DFT results

MS2 run on CaIn2GeCl6 in R3, rhombohedral finished: CBM effective mass = 0.90 m₀
r2SCAN+rVV10 run on Cu2ZnSnTe2Se2 in Fmm2, orthorhombic, T = 300 K finished: median phonon mean free path for heat conduction = 120 nm, median group velocity of heat-carrying phonons = 2.0 km s⁻¹, median τ of heat-carrying phonons = 56 ps
r2SCAN run on SrZrF6 in Cmme, orthorhombic (remark: has imaginary modes) finished: high-frequency dielectric constant = 2.39, ionic dielectric constant ε_ion = 8.21, refr. index = 1.55, n_max − n_min = 0.012, sub-gap reflectivity R = 0.046, clamped-ion polarisability = 8.34 Å³ per formula unit
r2SCAN shifted to the HSE06 gap run on Gd5Lu3O12 in I212121 finished: absorption threshold for vertical transitions at α = 1 μm⁻¹ = 5.12 eV, calculated onset energy in excess of the band gap Eg = 0.08 eV, absorption threshold for vertical transitions at α = 10 μm⁻¹ = 6.02 eV, coefficient of direct absorption for 589 nm light = 0.00 per μm, ideal solar cell efficiency for a 0.5 μm thick absorber with direct absorption only = 0.0 %
r2SCAN run on YbCu4Ag in F-43m, cubic finished: mean Bader atomic volume of ytterbium = 14.4 Å3, mean Bader atomic volume of copper = 13.7 Å3, mean Bader atomic volume of silver = 19.0 Å3
r2SCAN run on PdAgZn5 in Imma finished: ωp = 5.78 eV, rms band velocity at the Fermi level = 8.41 ×10⁵ m/s, ρ0λ product = 13.4 ×10⁻¹⁶ Ω m², minimum plasma frequency = 5.02 eV, Drude plasma energy (maximum over directions) = 6.37 eV, resistivity × MFP along the best axis = 11.3 ×10⁻¹⁶ Ω m²
r2SCAN+rVV10 run on Sb2Te3(20-1) surface in C2/m, monoclinic, terminated by Te over Sb, from the bulk band edges finished: surface ionization energy = 4.60 eV
r2SCAN run on ZrNi5 in Cmmm, orthorhombic, uniaxial strain ε = -0.8% along [010] finished: lattice parameter along the a axis = 3.678 Å, unit-cell edge length b = 10.63 Å, unit-cell parameter c = 3.689 Å, density = 8.862 g/cm3, mean nearest-neighbour distance = 2.490 Å, minimum first-shell coordination distance d_min of Zr = 2.598 Å
PBEsol run on CsCl-type CoGa finished: N(E) within ~0.4 eV of EF = 0.611 states/eV per atom
HISS run on Pb2SeTe in P4/nmm finished: calculated minimum direct band gap = 0.886 eV [experiment: PbSe0.5Te0.5 (alloy, Fm-3m): band gap = 0.3 eV (300 K, optical gap)]
r2SCAN + spin-orbit coupling run on GaAlSb2 in I-42d, holes (remark: The undoped crystal's own electrons and holes change the coefficient by 10 μV/K or more up to 10¹⁸ per cm³ at 900 K, and the second set's often at heavier doping and lower temperature too. Those values hang on the gap, and on giving electrons and holes the same relaxation time. r2SCAN usually makes a gap too narrow. HSE06 gives these bands a gap of 1.23 eV) finished: maximum power factor per unit relaxation time (PF/τ) for Seebeck magnitudes ≥ 100 μV/K at 600 K = 16 ×10¹⁰ W/(m K² s), maximum power factor per unit relaxation time (PF/τ) for Seebeck magnitudes ≥ 100 μV/K at 900 K = 34 ×10¹⁰ W/(m K² s)
r2SCAN+rVV10 run on K5Ti6Te12 in Cm, (13-3) surface finished: surface energy γ = 0.36 J m⁻²
r2SCAN run on Ca3PN in Pnma, orthorhombic, T = 300 K finished: frequency at which the normalised accumulated lattice thermal conductivity for 100 nm crystallites reaches 50% = 103 1/cm, frequency at which the normalised accumulated lattice thermal conductivity for 100 nm crystallites reaches 90% = 370 1/cm
r2SCAN run on Nb2PtAu2 in Immm, orthorhombic finished: principal component of the electric field gradient at the niobium site = -2.99 ×10²¹ V/m², EFG asymmetry (Nb) = 0.51, Nb quadrupolar coupling magnitude = 23.1 MHz, highest NQR transition frequency for Nb = 3.77 MHz
MACE-MPA-0 (machine-learned potential) run on CuGeNO in Pmc2_1, orthorhombic finished: Hill-averaged shear modulus GH = 31.72 GPa, VRH Young's modulus = 79.61 GPa, ν_VRH = 0.255, vL (polycrystal) = 4.403 km s⁻¹, S-wave velocity of the polycrystalline material = 2.525 km s⁻¹, Debye temperature from elastic constants = 347.6 K
r2SCAN run on SrCuScSe3 in Cmcm finished: mean Bader atomic volume of strontium = 19.0 Å3, mean Bader atomic volume of copper = 13.7 Å3, mean Bader atomic volume of scandium = 10.8 Å3, mean Bader atomic volume of selenium = 30.9 Å3
r2SCAN run on Rb3LiSi4 in Pnma finished: CBM effective mass = 0.54 m₀
RPA@r2SCAN run on Mo4SiC2P in P-6m2 finished: formation enthalpy = -0.15 eV per atom
r2SCAN run on Y3Pd20P6 in Fm-3m, cubic (remark: metallic, and in good metals electrons carry most of the heat) finished: electronic heat conductivity λe at 300 K by the Wiedemann–Franz–Lorenz law = 11 W m⁻¹ K⁻¹, ratio of bulk to shear moduli (K/G) = 4.27, longitudinal sound velocity vL = 4.78 km s⁻¹, transverse acoustic velocity = 2.02 km s⁻¹, average sound velocity = 2.28 km s⁻¹, θD = 272 K, κph,min = 0.79 W m⁻¹ K⁻¹
r2SCAN run on BiSc3(BO3)4 in R32, rhombohedral finished: elastic tensor component C11 = 306 GPa, elastic tensor component C12 = 153 GPa, elastic tensor component C13 = 106 GPa, elastic tensor component C33 = 185 GPa, elastic tensor component C44 = 48.2 GPa, elastic tensor component C14 = 27.9 GPa
r2SCAN run on NaInW2O8 in P2/c, monoclinic, T = 300 K finished: force from third-order IFCs as % of that from second-order IFCs at classical thermal displacements = 13, percent of heat-carrying phonon scattering due to four-phonon processes = 4, Wigner coherence term as a percentage of total κL = 11
r2SCAN run on SbAs2P in P4mm, tetragonal finished: spectral reflectance R(λ) at 450 nm = 75 %, spectral reflectance R(λ) at 550 nm = 77 %, spectral reflectance R(λ) at 633 nm = 78 %, spectral reflectance R(λ) at 650 nm = 77 %
LDA run on BaCu2P4 in Fddd, orthorhombic (remark: doubtful: it includes the strain energy of another functional's geometry) finished: formation enthalpy = -0.23 eV per atom
r2SCAN+rVV10 run on C10H11F4N3O6 in C2, monoclinic finished: splitting of the top two valence bands = 0.01 eV
SG4 run on ReMoS2Se2 in R3m, rhombohedral finished: N(E) within ~0.2 eV of EF = 0.658 states/eV per atom
r2SCAN run on CeCu6O8Br in Fm-3m finished: density of electronic states at εF = 0.091 per eV per atom
r2SCAN run on Ta2V3Mn in P6_3/mmc, hexagonal finished: Fermi-level DOS including spin-orbit effects = 0.41 per eV per atom, cohesive energy per atom with spin-orbit coupling (SOC) = 5.53 eV per atom
r2SCAN run on PaPd6In in P4/mmm finished: spectral reflectance R(λ) at 450 nm = 56 %, spectral reflectance R(λ) at 550 nm = 58 %, spectral reflectance R(λ) at 633 nm = 57 %, spectral reflectance R(λ) at 650 nm = 57 %
r2SCAN + spin-orbit coupling run on Ta2PdSe2S4 in C2/m, monoclinic (remark: The undoped crystal's own electrons and holes change the coefficient by 10 μV/K or more up to 10²⁰ per cm³ at 300 K, up to 10²⁰ at 600 K and up to 10²¹ at 900 K, and the second set's often at heavier doping and lower temperature too. Those values, of which some even have their sign reversed, hang on the overlap, and on giving electrons and holes the same relaxation time. r2SCAN can close a real gap. HSE06 gives these bands no gap) finished: carrier concentration n = p in the undoped material at 300 K = 4.4e+20 cm⁻³, carrier concentration n = p in the undoped material at 600 K = 4.7e+20 cm⁻³, carrier concentration n = p in the undoped material at 900 K = 5.2e+20 cm⁻³
r2SCAN+U run on BaLaMnNbO6 in P1, triclinic finished: elastic tensor component C44 = 55.0 GPa, elastic tensor component C55 = 61.6 GPa, elastic tensor component C66 = 65.9 GPa, elastic tensor component C14 = -6.2 GPa, elastic tensor component C15 = 1.7 GPa, elastic tensor component C16 = 10.7 GPa
r2SCAN run on Pd4Pt4Al in I4/mmm finished: Fermi-level DOS including spin-orbit effects = 0.97 per eV per atom
r2SCAN run on Ba3Ga4 in Immm, orthorhombic finished: elastic tensor component C11 = 69.0 GPa, elastic tensor component C13 = 12.9 GPa, elastic tensor component C22 = 54.2 GPa, elastic tensor component C23 = 24.9 GPa, elastic tensor component C33 = 33.8 GPa